The (100) surface of B19 WIr in Pmma was studied in DFT (r2SCAN), where its E_vac − EF equals 5.0 eV.
Within r2SCAN+SOC, conduction electrons in Pt2TlS3 in #164 (remark: The undoped crystal's own electrons and holes change the coefficient by 10 μV/K or more up to 10¹⁸ per cm³ at 900 K, and the second set's often at heavier doping and lower temperature too. Those values hang on the gap, and on giving electrons and holes the same relaxation time. r2SCAN usually makes a gap too narrow. HSE06 gives these bands a gap of 1.51 eV) is found to have a Seebeck coefficient at 900 K and a carrier concentration of 1e+18 cm⁻³ of -533 μV/K, a Seebeck coefficient at 900 K and a carrier concentration of 1e+19 cm⁻³ of -533 μV/K, a Seebeck coefficient at 900 K and a carrier concentration of 1e+20 cm⁻³ of -340 μV/K and a Seebeck coefficient at 900 K and a carrier concentration of 1e+21 cm⁻³ of -147 μV/K.
RuCs2Cl5F in #107 was studied in r2SCAN+rVV10, where its ΔE to next VB (same spin) equals 0.55 eV.
An oxygen atom occupying an antimony lattice site (O_Sb) in Mg2SrSb2 in #164 was studied in hybrid DFT (HSE06), where its donor level (+1/0) above Ev equals 1.00 eV, its donor level (+1/0) below Ec equals 0.50 eV, its acceptor level (0/−1) above Ev equals 1.38 eV and its acceptor level (0/−1) below Ec equals 0.12 eV.
A neutral oxygen vacancy defect (v_O) in BaGe2O5 in #64 (Wyckoff position 8f (0, -0.01, 0.24), in the O-rich limit) was studied in DFT (r2SCAN), where its ΔEf without atomic relaxation equals 4.04 eV and its change in net magnetisation equals 0.0 μB.
CS2 in P42/mnm (at 0.5 GPa) was studied in mBJ, where its electron effective mass m* equals 1.50 m0.
Within DFT (r2SCAN), GaNbMn2 in #123 is found to have a cell volume per atom of 15 Å³ per atom.
Within DFT (r2SCAN), Pu2P3N7 in P21212 is found to have a magnetization M of 0.8 μB per atom.
I41/a CaWO4(001) on I41/amd TiO2(112) was studied in r2SCAN+rVV10, where its W_sep equals 1.49 J m⁻², its minimum interfacial distance equals 2.17 Å and its interface dipole potential equals -0.795 eV.
Nb3Ta3Ti in #11 was studied in DFT (r2SCAN), where its Wulff shape elongation equals 1.01, its degree of flatness of the equilibrium particle shape equals 1.01, its surface energy weighted by Wulff facet area fractions equals 2.35 J m⁻², its E_f of a 5 nm nanoparticle equals 0.355 eV atom⁻¹ and its sphericity of the equilibrium crystal shape equals 0.95.
Al3Ni2Ce in #191 was studied in BLYP (remark: in its own antiferromagnetic order), where its magnetization M equals 0.0 μB per atom.
Within hybrid DFT (HSE06), Ba4AlAs4 in P42/nmc is found to have a computed band gap of 0.0 eV.
Within r2SCAN+SOC, hole carriers in CdHgO2 in #166 (remark: The undoped crystal's own electrons and holes change the coefficient by 10 μV/K or more up to 10¹⁹ per cm³ at 900 K, and the second set's often at heavier doping and lower temperature too. Those values hang on the gap, and on giving electrons and holes the same relaxation time. r2SCAN usually makes a gap too narrow. HSE06 gives these bands a gap of 1.96 eV) is found to have a Seebeck coefficient at 600 K and a carrier concentration of 1e+18 cm⁻³ of 804 μV/K, a Seebeck coefficient at 600 K and a carrier concentration of 1e+19 cm⁻³ of 607 μV/K, a Seebeck coefficient at 600 K and a carrier concentration of 1e+20 cm⁻³ of 409 μV/K and a Seebeck coefficient at 600 K and a carrier concentration of 1e+21 cm⁻³ of 213 μV/K.
Within TPSS, BiMgCa in #139 is found to have a D(E) averaged from about 0.2 eV below to about 0.2 eV above EF of 0.241 states/eV per atom.
Within r2SCANh, K2WO8 in #167 is found to have a cell volume per atom of 15 Å³ per atom. Experimentally, it has a volume of 14.92 Å³/atom (diffraction).
Within DFT (r2SCAN), Ca2NiPtZn in Imm2 is found to have a CIELAB lightness L* of 76, a redness (a*) of 0.00, a b* of 7 and a chroma (C*ab) of 7.
Within DFT (r2SCAN), the (11-20) surface of Ba2BiSbO6 in R-3 (ending in half a plane of O over O) is found to have a tensile surface stress τ averaged over in-plane directions of 0.1 N/m.
Heusler GaVCo2 was studied in r2SCAN0, where its cell length a equals 5.852 Å. Experimentally, it has a = 5.782 Å (diffraction).
Al2B4AsP3Sb2 in #8 was studied in DFT (PBEsol), where its incompressibility equals 105 GPa.
Within DFT (r2SCAN), Ru3Al2Ge in Cmmm is found to have a volume-normalized absorption cross section of a small nanosphere in water (400–700 nm) of 14 μm²/μm³ and a volume-normalized absorption cross section of a small nanosphere in water (700–1350 nm) of 14 μm²/μm³.
Ge substituting for Sn (6-fold site) in SrSn2Te3 in Pmc21 (1 in 8) was studied in DFT (r2SCAN), where its ΔE_sub equals 0.5 eV.
Mg2SnSe4 in Pnma was studied in r2SCAN+rVV10, where its cell volume per atom equals 25 Å³ per atom.
Within DFT (r2SCAN), Sr5Si7 in #189 is found to have a real part of the dielectric function at 633 nm of 8.9 and an imaginary permittivity ε″ at 633 nm of 8.5.
Within MS-B86bl, an arsenic atom occupying a silicon lattice site (As_Si) in PdLa2Si3 in #191 (substitution level 1/12) is found to have a D(E) averaged from about 0.4 eV below to about 0.4 eV above EF of 0.399 states/eV per atom.